DFT results

Compound & Symmetry & Method & Result & experiment \\
\hline
pentaerythritol (C$_{5}$H$_{12}$O$_{4}$) & - & r2SCAN+rVV10 & E$_{form}$ -0.5 eV/atom & formation enthalpy -920.5 kJ/mol (combustion calorimetry) \\
Mg2Si3(BF4)4F12 & P3 & r²SCAN & magnetic moment per atom 0.0 Bohr magnetons per atom & - \\
triclinic C$_{10}$H$_{6}$O$_{2}$ & P$\bar{1}$, no. 2 & DD-r2SCANH & calculated minimum direct energy gap 4.982 eV & - \\
monoclinic EuGe$_{2}$VO$_{7}$ & C2, no. 5 & r2SCAN+U & N(E$_{F}$) 0.29 per eV per atom & - \\